{"formula": "CdHgS2", "sg": "P-4m2", "xc": "DFT-PBEsol", "remark": "doubtful", "mean linear thermal expansivity at 300 K [×10⁻⁶ K⁻¹]": 3.093}
{"formula": "body-centered cubic barium", "case": "at 3 GPa", "xc": "DFT-PBEsol", "remark": "doubtful", "mean linear thermal expansivity at 300 K [×10⁻⁶ K⁻¹]": -0.652, "Grüneisen coefficient at a temperature of 300 K": -0.034, "expt.": "Ba (Im-3m) at ambient pressure: linear thermal expansion coefficient 20.6 10⁻⁶/K (298 K, CRC Handbook value); Ba (bcc, Im-3m) at ambient pressure: Grüneisen parameter 0.86"}